Comparing methods with experiment: heat capacity at 300 K

### vaesite (NiS2)
| source | value | notes |
|---|---|---|
| r2SCAN | 66.6 J/(K mol NiS2) | calculated |
| PBEsol | 69.27 J/(K mol NiS2) | calculated |
| PET-OMAD-S (machine-learned potential) | 68.43 J/(K mol NiS2) | calculated |
| experiment | 70.6 J/(mol K) | heat capacity, 298 K |

### NiO (Fm-3m)
| source | value | notes |
|---|---|---|
| r2SCAN, quasi-harmonic to first order, at constant pressure, with the electrons' part, if any | 41.6 J/(K mol NiO) | calculated |
| r2SCAN+U | 41 J/(K mol NiO) | calculated |
| r2SCAN+U, quasi-harmonic to first order, at constant pressure, with the electrons' part, if any | 41 J/(K mol NiO) | calculated |
| a learned potential, quasi-harmonic to first order, at constant pressure, on a structure that the potential relaxed and DFT didn't | 41 J/(K mol NiO) | calculated |
| experiment | 44.31 J/(mol K) | heat capacity, 298 K |
| experiment | 44.4 J/(mol K) | heat capacity, at 298.15 K, from several heat-capacity studies |
| experiment | 10.6 cal/(mol K) | heat capacity, 298 K |
| experiment | 10.59 cal/(mol K) | heat capacity, 298 K |

### C-type Y2O3
| source | value | notes |
|---|---|---|
| r2SCAN, quasi-harmonic to first order, at constant pressure, with the electrons' part, if any | 102 J/(K mol Y2O3) | calculated |
| r2SCAN | 102 J/(K mol Y2O3) | calculated |
| experiment | 99.27 J/(mol K) | heat capacity |
| experiment | 102 J/(mol K) | heat capacity, 298.15 K, evaluated compilation |

### rhombohedral Bi2Te3 (R-3m)
| source | value | notes |
|---|---|---|
| r2SCAN+rVV10, quasi-harmonic to first order, at constant pressure, with the electrons' part, if any | 124.5 J/(K mol Bi2Te3) | calculated |
| r2SCAN+rVV10 | 124.5 J/(K mol Bi2Te3) | calculated |
| experiment | 120.4 J/(mol K) | heat capacity |
| experiment | 124.7 J/(mol K) | heat capacity, 298 K |
| experiment | 28.8 cal/(mol K) | heat capacity, 298 K |
| experiment | 29.746 cal/(mol K) | heat capacity, 298 K |

### α-Si3N4 (P31c)
| source | value | notes |
|---|---|---|
| r2SCAN | 91.7 J/(K mol Si3N4) | calculated |
| experiment | 98 J/(mol K) | heat capacity, α |
| experiment | 100 J/(mol K) | heat capacity, α |
| experiment | 99.5 J/(mol K) | heat capacity, α, 298 K |

### A15 Mo3Si (Pm-3n)
| source | value | notes |
|---|---|---|
| PBEsol | 91.56 J/(K mol Mo3Si) | calculated |
| r2SCAN, quasi-harmonic to first order, at constant pressure, with the electrons' part, if any | 91.6 J/(K mol Mo3Si) | calculated |
| PET-OMAD-S (machine-learned potential) | 89.92 J/(K mol Mo3Si) | calculated |
| r2SCAN | 91.6 J/(K mol Mo3Si) | calculated |
| experiment | 93.1 J/(mol K) | heat capacity, single crystal, 298 K |
| experiment | 22.33 cal/(mol K) | heat capacity, 293 K |
| experiment | 22.219 cal/(mol K) | heat capacity, 298 K |

### ε-TiH2
| source | value | notes |
|---|---|---|
| PBEsol | 27.76 J/(K mol TiH2) | calculated |
| r2SCAN, quasi-harmonic to first order, at constant pressure | 29.1 J/(K mol TiH2) | calculated |
| PET-OMAD-S (machine-learned potential) | 28 J/(K mol TiH2) | calculated |
| LDA | 27.3 J/(K mol TiH2) | calculated |
| PBEsol, quasi-harmonic to first order, at constant pressure | 28.8 J/(K mol TiH2) | calculated |
| experiment | 30.12 J/(mol K) | heat capacity, 295 K, quoted literature value |
| experiment | 30.3 J/(mol K) | heat capacity, 298.15 K |

### TaSi2 (P6222)
| source | value | notes |
|---|---|---|
| a learned potential, quasi-harmonic to first order, at constant pressure, on a structure that the potential relaxed and DFT didn't | 66 J/(K mol TaSi2) | calculated |
| experiment | 70.95 J/(mol K) | heat capacity, 300 K, sample contains 1.30 wt% C |
| experiment | 65.34 J/(mol K) | heat capacity, 298.15 K |

### xenotime YPO4 (I41/amd)
| source | value | notes |
|---|---|---|
| PBEsol | 100.6 J/(K mol YPO4) | calculated |
| PBEsol, quasi-harmonic to first order, at constant pressure, with the electrons' part, if any | 100.8 J/(K mol YPO4) | calculated |
| r2SCAN | 98.94 J/(K mol YPO4) | calculated |
| PET-OMAD-S (machine-learned potential) | 101.2 J/(K mol YPO4) | calculated |
| r2SCAN, quasi-harmonic to first order, at constant pressure, with the electrons' part, if any | 99 J/(K mol YPO4) | calculated |
| experiment | 99.24 J/(mol K) | heat capacity, 298.15 K, experimental value quoted from Gavrichev et al. 2010 |
| experiment | 103.81 J/(mol K) | heat capacity, 298 K |

### rock-salt CsF (Fm-3m)
| source | value | notes |
|---|---|---|
| r2SCAN | 50.88 J/(K mol CsF) | calculated |
| PET-OMAD-S (machine-learned potential) | 51.56 J/(K mol CsF) | calculated |
| PBEsol | 51.36 J/(K mol CsF) | calculated |
| PBE | 52.54 J/(K mol CsF) | calculated |
| PBEsol, quasi-harmonic to first order, at constant pressure, with the electrons' part, if any | 51.8 J/(K mol CsF) | calculated |
| LDA | 50.08 J/(K mol CsF) | calculated |
| experiment | 51.98 J/(mol K) | heat capacity, 298.15 K |
| experiment | 52 J/(mol K) | heat capacity, 298 K |
| experiment | 51.1 J/(mol K) | heat capacity, 298.15 K, evaluated compilation |
| experiment | 12.21 cal/(mol K) | heat capacity, 298 K |

### rock-salt BaS (Fm-3m)
| source | value | notes |
|---|---|---|
| PET-OMAD-S (machine-learned potential) | 48.92 J/(K mol BaS) | calculated |
| PBEsol | 48.86 J/(K mol BaS) | calculated |
| LDA | 48.64 J/(K mol BaS) | calculated |
| PBE | 49.16 J/(K mol BaS) | calculated |
| experiment | 49 J/(mol K) | heat capacity, 298 K |
| experiment | 49.4 J/(mol K) | heat capacity, 298.15 K |

### lime (CaO)
| source | value | notes |
|---|---|---|
| PBE | 43.46 J/(K mol CaO) | calculated |
| first-order quasi-harmonic phonons in HSE06 (with r2SCAN's k-mesh correction) | 42.8 J/(K mol CaO) | calculated |
| r2SCAN | 42.42 J/(K mol CaO) | calculated |
| r2SCAN, quasi-harmonic to first order, at constant pressure, with the electrons' part, if any | 42.8 J/(K mol CaO) | calculated |
| LDA | 42.2 J/(K mol CaO) | calculated |
| PET-OMAD-S (machine-learned potential) | 43.1 J/(K mol CaO) | calculated |
| PBEsol | 42.88 J/(K mol CaO) | calculated |
| experiment | 42 J/(mol K) | heat capacity, single crystal, 298 K |
| experiment | 42.2 J/(mol K) | heat capacity, 291 K |
| experiment | 42.8 J/(mol K) | heat capacity, lime, 298 K |

### cubic VC
| source | value | notes |
|---|---|---|
| PBEsol | 35.4 J/(K mol VC) | calculated |
| r2SCAN | 35.84 J/(K mol VC) | calculated |
| PET-OMAD-S (machine-learned potential) | 35.84 J/(K mol VC) | calculated |
| experiment | 32.39 J/(mol K) | heat capacity, 298 K |
| experiment | 32.3 J/(mol K) | heat capacity, B1 |
| experiment | 33.34 J/(mol K) | heat capacity, 298.16 K |

### BaSiO3 (P212121)
| source | value | notes |
|---|---|---|
| r2SCAN | 89.5 J/(K mol BaSiO3) | calculated |
| experiment | 90 J/(mol K) | heat capacity, 298 K, National Bureau of Standards tables value |
| experiment | 89.75 J/(mol K) | heat capacity, 296.17 K |

### cobalt blue (CoAl2O4)
| source | value | notes |
|---|---|---|
| a learned potential, quasi-harmonic to first order, at constant pressure, without any electrons' part, on a structure that the potential relaxed and DFT didn't | 118.3 J/(K mol CoAl2O4) | calculated |
| experiment | 132.23 J/(mol K) | heat capacity, 298 K |

### CdIn2S4 (Fd-3m)
| source | value | notes |
|---|---|---|
| r2SCAN | 162.4 J/(K mol CdIn2S4) | calculated |
| experiment | 166.8 J/(mol K) | heat capacity, 300 K |